Simulation summary

We ran r2SCAN on CHA-type silica and found that its volume is 22 A^3/atom. Experimentally, SiO2 (P3221) has a volume of 12.56 Å³/atom (298 K, diffraction).